| compound | symmetry | system | theory | remark | result | measured |
|---|---|---|---|---|---|---|
| Sm2O2(CN2) | P-3m1 | self-trapped hole (STH) | r2SCAN meta-GGA | - | energy gain upon self-trapping 0.39 eV; trap level above the valence band edge 1.02 eV; strain energy of the distorted lattice 0.63 eV | - |
| K3HgPb4 | Pmmn | - | r2SCAN meta-GGA | - | Drude plasma frequency 2.35 eV; RMS Fermi velocity 5.23 ×10⁵ m/s; ρ0λ product 49.1 ×10⁻¹⁶ Ω m²; lowest Drude plasma frequency 0.96 eV; largest principal plasma frequency 3.04 eV; figure of merit ρλ along the optimal transport axis 34.6 ×10⁻¹⁶ Ω m² | - |
| Yb2GaAsO6 | C2/m | - | r2SCAN meta-GGA | - | total magnetic moment per atom 0.0 μB per atom | - |
| Sr2Cu3Ga2 | C2/m | - | r2SCAN meta-GGA | - | bulk modulus K 55 GPa | - |
| InAs(110) [F-43m]/AgGaTe2(110) [I-42d] | - | - | HSE06 hybrid DFT | not checked against measurements | band offset VBM(film) − VBM(substrate) -0.10 eV; band offset CBM(film) − CBM(substrate) -0.88 eV | - |
| BeCu2BrCl3 | Cm | under biaxial strain of -2.4% in the (010) plane, other dimensions fixed | r2SCAN meta-GGA | - | wavenumber of the lowest-lying optical phonon at the Brillouin zone centre (negative if imaginary) 51.55 cm^-1 | - |
| perovskite RbCuF3(100) surface | I4/mcm | t_film = 5.9 Å | SevenNet-l3i5 (machine-learned potential) | - | surface formation energy 0.2 J m-2 | - |
| Heusler ScCu2In | Fm-3m | under biaxial strain of +1% in the (001) plane | CHGNet 0.3.0 (machine-learned potential) | - | wavenumber of the lowest-lying optical phonon at the Brillouin zone centre (negative if imaginary) 28.77 cm^-1 | - |
| amorphous Mg2Sc2O5 deposited on GaN | - | - | dielectric-dependent PBE0 | a learned potential made the glass | computed band-gap energy of the gate insulator 5.77 eV | - |
| half-Heusler ZrPtSn | - | - | r2SCAN meta-GGA | - | electronic contribution to the dielectric constant from r2SCAN 15.59 | - |
| holmium copper sulfide (HoCuS2) | Pnma | - | r2SCAN meta-GGA | - | V/N 20 Å³/atom | volume = 20.76 Å³/atom (diffraction) |
| intermetallic BaMgGa3 | Cmcm | - | r2SCAN meta-GGA | - | g(EF) 0.45 per eV per atom | - |
| rubidium potassium silver antimonide (RbKAgSb) | P21/m | - | r²SCAN+rVV10 | - | E_hull 0.0 meV per atom; cohesive energy 2.40 eV/atom; ρ 4.20 g/cc; formation energy per atom including spin-orbit coupling -0.474 eV/atom | - |
| CuSi3P4 | Fmm2 | - | r2SCAN meta-GGA | - | absorption cross section per unit volume of a small sphere in water from 400 to 700 nm 5.5 μm²/μm³; absorption cross section per unit volume of a small sphere in water from 700 to 1350 nm 7.7 μm²/μm³ | - |
| CaFe2O4-type BaLa2O4 | - | N_O center, Wyckoff position 4c at (0.29, 0.25, 0.82), growth conditions giving the defect its lowest formation energy | r²SCAN with HSE06 band edges | - | ΔHf (EF = E_VBM + Eg/2) 1.34 eV | - |
| Ba2Al4Si3Ge | P-4m2 | - | HSE06 hybrid DFT | - | wavenumber of the lowest-lying optical phonon at the Brillouin zone centre (negative if imaginary) 64.97 cm^-1 | - |
| tungsten molybdenum telluride (WMoTe4) | R3m | - | r²SCAN+rVV10 | - | formation enthalpy -0.2 eV/atom | - |
| intermetallic TiMn2Ga | Fm-3m | - | r2SCAN meta-GGA | doubtful | total magnetic moment per atom 1.2 μB per atom | - |
| In2Ti3S8 | C2/m | - | r2SCAN meta-GGA | - | g(EF) 0.082 per eV per atom | - |
| hafnium zirconium oxide (HfZrO4) | Pc | La_Hf-Sr_Hf associate, long-range-ordered alloy | HSE06 hybrid DFT | - | binding energy Eb (positive if bound) for La_Hf^0 + Sr_Hf^0 -> (La_Hf–Sr_Hf)^0 0.21 eV; binding energy Eb (positive if bound) for La_Hf^- + Sr_Hf^2- -> (La_Hf–Sr_Hf)^3- -0.43 eV | - |
| C10H8Br4N2Pt | Pc | - | r²SCAN+rVV10 | - | computed smallest direct gap 2.27 eV; computed Eg (with SOC) 2.14 eV | - |
| thallium copper zirconium selenide (Tl2Cu2ZrSe4) | C2/m | under biaxial strain of +0.5% in the (001) plane | r2SCAN meta-GGA | - | strain energy Es 0.256 meV per atom; average of the two in-plane principal stresses (tension taken as positive) 0.421 GPa | - |
| LuSBr | Pmmn | - | r²SCAN and r²SCAN+rVV10 | - | highest polar LO phonon frequency 348 cm^-1 | - |
| Cu2FeCrO4 | P-3m1 | - | r²SCAN+U | - | O 2p PDOS per atom integrated over occupied states 5.1; barycentre of the filled part of the O 2p band referenced to the valence band edge Ev -4.71 eV | - |
| intermetallic Ca5Mg2Al | Pbam | - | r2SCAN meta-GGA | - | mean Bader atomic volume of calcium 19.3 Å3; mean Bader atomic volume of magnesium 53.1 Å3; mean Bader atomic volume of aluminum 58.2 Å3 | - |
| BiInTe3 | P21/m | sheet, 1 layer | rVV10 | - | cleavage energy Ecl 0.3 J m-2 | - |
| lanthanum cobalt oxide (LaCoO3) | C2/c | - | r²SCAN+U | - | V/N 12 Å³/atom | volume = 11.11 Å³/atom (diffraction) |
| SrPd12P6 | R-3m | - | r2SCAN meta-GGA | - | average interband dielectric loss factor ε″ over the 800–2500 nm band 37 | - |
| Tl2Ni2O7 | Fd-3m | temperature: 300 | derived from AMSET without the carriers' screening of phonons (r²SCAN's bands fitted to HSE06's, with spin-orbit coupling), and from the phonons' Boltzmann equation (r²SCAN+U) | - | maximum n-type thermoelectric figure of merit at 900 K (κL scaled from 300 K) 0.71 | - |
| intermetallic TaTiW2Mo2 | I4/mmm | - | r²SCAN+D3(BJ)-ATM | - | formation enthalpy -0.1 eV/atom | - |
| SrAgAs | P63/mmc | - | r2SCAN meta-GGA | - | elastic tensor component C11 131 GPa; elastic tensor component C12 47.2 GPa; elastic tensor component C13 24.9 GPa; elastic tensor component C33 71.8 GPa; elastic tensor component C44 29.4 GPa | - |
| niobium iron boride (NbFeB3) | Cmcm | - | r2SCAN meta-GGA | - | formation enthalpy -0.5 eV/atom | - |